Calculated properties

an independent-particle absorption spectrum (r²SCAN, shifted to HSE06's gap) run on rhombohedral NaBO2 (sodium metaborate) (R-3c), gap: HSE06, wavelength: 589, thickness: 500 finished: calculated height of the onset of absorption above the band gap = 0.88 eV, refractive index at 589 nm = 1.55, birefringence at 589 nm = 0.101; vs experiment: refractive index 1.57 (at 589 nm, middle principal value)
PBE run on tetragonal In8CoCe2 (P4/mmm) finished: magnetic moment = 0.00 μB per atom
r2SCAN run on Li2CaAs2 (I4/mmm) finished: density = 3.54 g/cm³, energy above competing phases = 25 meV/atom, cohesive energy = 3.14 eV/atom, states at Fermi level = 0.09 per eV per atom
r²SCAN+rVV10 run on rhombohedral Na4H2Cl (R-3m) finished: formation energy = -0.71 eV per atom
r²SCAN+rVV10 with independent particles and HSE06's gap, at long wavelengths run on chalcopyrite zinc tin phosphide (I-42d), gap: HSE06, wavelength: 589, thickness: 500 finished: long-wave refractive index by independent particles = 3.15, long-wave birefringence by independent particles = 0.024
r2SCAN run on monoclinic KFeS2 (potassium dithioferrate) (C2/c) finished: magnetic moment = 0.00 μB per atom
r²SCAN+rVV10 run on monoclinic Re3KO2N4 (Cm) finished: magnetic moment = 0.00 μB per atom
r2SCAN run on tetragonal AlBe2CuSe4 (I-4) finished: density = 4.57 g/cm³, cohesive energy = 3.98 eV/atom
PBEsol run on cubic NaSbF6 (sodium hexafluoroantimonate(V)) (Fm-3m), at a pressure of 1.5 GPa finished: lowest optical phonon at the zone centre (negative if imaginary) = -51.41 cm⁻¹
PBEsol run on hcp Sc (P63/mmc) finished: bulk modulus = 57 GPa; vs experiment: bulk modulus 56.6 GPa (CRC Handbook value)
revTPSS run on purple gold (AuAl2) finished: density of states within about 0.2 eV of the Fermi level = 0.295 states/eV per atom, mean Fermi velocity = 11.20 10⁵ m/s
PBEsol run on TaTiMo (P3m1) finished: resistivity times mean free path, ρλ (in the basal plane) = 9.534 10⁻¹⁶ Ω m², resistivity times mean free path, ρλ (along c) = 5.925 10⁻¹⁶ Ω m², Poisson's ratio (Hill average) = 0.354, longitudinal speed of sound in a polycrystal = 5.008 km/s, transverse speed of sound in a polycrystal = 2.378 km/s, elastic Debye temperature = 314.1 K